| Compound | Symmetry | System | Functional | Remark | Calculated energy gap [eV] | measured |
|---|---|---|---|---|---|---|
| CdGaSbS | R3m, No. 160 | +1.5% (11-20) biaxial strain | HSE06 | - | 0.66 | - |
| Be$_2$Cd$_2$S$_3$Se | P3m1, No. 156 | - | HSE06 | - | 2.04 | - |
| Ga$_3$Al$_2$P$_5$ | Imm2, No. 44 | in the unit cell of Ga$_3$Al$_2$As$_5$ | HSE06 | - | 2.28 | - |
| Cs$_2$BaPa$_2$O$_7$ | I4/mmm, No. 139 | - | HSE06 | - | 4.89 | - |
| CdBeS$_2$ | Pna2$_1$, No. 33 | - | HSE06 | - | 3.63 | - |
| WO$_3$ | R3c, No. 161 | - | HSE06 | - | 3.66 | WO3 (P21/c): band gap 2.7 eV (n-type) |
| K$_4$AgBiTe | R3m, No. 160 | - | HSE06 | - | 0.99 | - |
| Y2P | P4/nmm | - | HSE06 | - | 0.00 | - |
| BiCoRhO6 | P312 | - | r2SCAN+U | - | 0.00 | - |
| VMoO$_5$ | P4/n, No. 85 | - | HSE06 | - | 2.44 | band gap 1.6 eV (photoacoustic spectroscopy) |
| YAsTe | P4/nmm, No. 129 | at a pressure of 3 GPa | HSE06 | - | 0.00 | - |
| Co$_2$Ni$_2$Pt | C2/m, No. 12 | - | HSE06 | - | 0.00 | - |
| PtSi | - | (101) thin film, about 8 Å thick, with nickel in place of the outermost platinum | PBEsol | - | 0.00 | - |
| K$_6$PaO$_6$ | R-3, No. 148 | - | r2SCAN | - | 0.14 | - |
| Sb$_2$F$_7$ | P2$_1$/m, No. 11 | - | HSE06 | - | 5.35 | - |
| K$_3$La$_3$CeS$_8$ | R-3m, No. 166 | - | HSE06 | - | 2.69 | - |
| Ca2Ga1.5Al0.5O5 | Ima2 | random alloy | HSE06 | - | 4.38 | - |
| RbTmW$_2$O$_8$ | P-3m1, No. 164 | - | HSE06 | 4f levels left out | 6.28 | - |
| monoclinic UFeGe | - | - | r2SCAN | - | 0.00 | band gap 0 eV (a metal, no gap) |
| Au$_2$HgSiTe$_4$ | I-42m, No. 121 | - | PBEsol+U | - | 0.00 | - |
| Mg$_4$SeTe$_3$ | Cmmm, No. 65 | - | HSE06 | - | 0.91 | - |
| YRh$_3$H$_6$ | R32, No. 155 | - | HSE06 | - | 0.00 | - |
| CaMg$_2$Sb$_2$ | P-3m1, No. 164 | - | DD-PBE0 | - | 1.23 | - |
| Mg$_2$Cd$_2$Se$_2$TeS | P1, No. 1 | - | HISS | - | 2.83 | - |
| rutile IrO$_2$ | - | sheared by +4.5% between the [110] and [001] axes | HSE06 | - | 0.00 | unstrained IrO2 (rutile, P42/mnm): band gap 0 eV (metallic, no gap) |
| LuCuSn | P6$_3$/mmc, No. 194 | - | PBEsol+D3(BJ) | - | 0.00 | - |
| GdNiAs | P6$_3$/mmc, No. 194 | in the unit cell of LaNiAs | HSE06 | - | 0.00 | - |
| Y$_2$TiO$_5$ | C2/m, No. 12 | spin polarisation off | r2SCAN | - | 3.19 | - |
| SrHfSe$_3$ | Cmcm, No. 63 | - | DD-r2SCANH with spin-orbit coupling | - | 1.10 | - |
| La$_5$BiSe$_4$ | Immm, No. 71 | - | HSE06 | - | 0.00 | - |
| CsMgBr3 | P63/mmc | on the lattice of CsMgI3 | B3LYP | - | 5.07 | - |
| CuSO$_4$ | P-1, No. 2 | - | r2SCAN | - | 1.53 | - |